First-principles data

compound, space group, measured, functional, remark, result
Sb2Te2S, "Pm, no. 6", -, r2SCAN+rVV10, -, density 5.61 g/cm³; cohesive energy 2.90 eV/atom
BiCdO2I, "I4mm, no. 107", -, "at 0 K, r2SCAN+rVV10", -, largest clamped Pockels coefficient r 5.10 pm/V; largest clamped n³r 70.9 pm/V; clamped n³r over the permittivity along the field in the best direction 4.99 pm/V
LiPt, "P-6m2, no. 187", -, "phonons alone in PBEsol, at 300 K", -, mean free path of electrons at 300 K 24.5 nm
NaSbO2, "C2/c, no. 15", -, r²SCAN, -, volume 15.4 Å³ per atom
CaGeH, "R-3m, no. 166", -, PBEsol with the coupling to phonons, -, Sommerfeld coefficient γ 1.25 mJ/(mol K²)
"4H-SiC crystal grown in hydrogen (10^−4 bar, 2200 °C, anion share 0.9) with Al incorporated at 10^16.2 cm⁻³ and then heat-treated at 1250 °C", -, -, VASP (PBEsol with hybrid band edges), "hydrogen from H2 or its compound with the anion, whichever gives it the lower chemical potential", log10 of the holes per cm³ 14.39; acceptor level 0.354 eV; log10 of the solubility per cm³ 20.34; supersaturation -2.63 eV
La3Po4, "I-43d, no. 220", -, r²SCAN, -, energy of formation -1.53 eV per atom
WI2F6, Fmm2, -, optB86b-vdW, -, volume 21.6 Å³ per atom
CuMnP2S6, "C2, no. 5", -, HSE06, -, theoretical least direct gap 1.14 eV
GdGaF6, R-3, -, r²SCAN, the magnetic order is undecided, largest atomic moment 6.85 μB; magnetisation 0.67 T; lead of parallel spins over the best other order 0.0 meV per magnetic atom
K3Au3PbPo, "R3m, no. 160", -, r2SCAN+rVV10, -, shear modulus 11 GPa; Young's modulus 29 GPa
SnZrSe4, "I-4, no. 82", -, PET-OMAD-S (machine-learned potential), -, lowest optical phonon at the zone centre (negative if imaginary) 44.12 cm⁻¹
CrSeCl, "P3m1, no. 156", -, r²SCAN, -, energy of formation -1.16 eV per atom
NaP2ON3, "P1, no. 1", -, HSE06, -, theoretical least direct gap 6.43 eV; density 2.88 g/cm³; energy above competing phases 49 meV/atom
Ti6AlInC2, "Fm-3m, no. 225", -, PBEsol, -, bulk modulus 162 GPa
Cr3Si-type Nb3Si, -, Nb3Si (Pm-3m): volume 18.79 Å³/atom (diffraction), r²SCAN, -, volume 16.6 Å³ per atom
Cs2TiTe3, "Cmcm, no. 63", -, PBE, -, density 4.37 g/cm³; cohesive energy 3.29 eV/atom
MnZnCl4, "Cmmm, no. 65", -, PBE, -, energy of formation -1.07 eV per atom
Na2MgSnTe4, "I-42m, no. 121", -, HSE06, -, theoretical least direct gap 1.34 eV
Fe2Se3, "Pmmn, no. 59", -, PBE, -, net moment 0.00 μB per atom
Re3Te2Cl5, I-4, -, r2SCAN+rVV10, -, density 6.33 g/cm³; energy above competing phases 45 meV/atom; cohesive energy 4.19 eV/atom
SbBr3Cl2, P63/mmc, -, HSE06, -, theoretical band gap 2.08 eV
beta-brass (CuZn), -, -, r²SCAN, -, density of states within about 0.2 eV of the Fermi level 0.236 states/eV per atom; mean Fermi velocity 14.06 10⁵ m/s
Ta7O15, "I-4m2, no. 119", -, r2SCAN+rVV10, -, least plasma energy over polarisations 0.20 eV; share of sunlight that a flat surface absorbs 50 %; plasmonic quality −ε1/ε2 at 633 nm 0.00; reflectance at 633 nm 55 %; transmittance of daylight through a film 10 nm thick 86 %; contrast of the reflectance between polarisations at 633 nm 50 points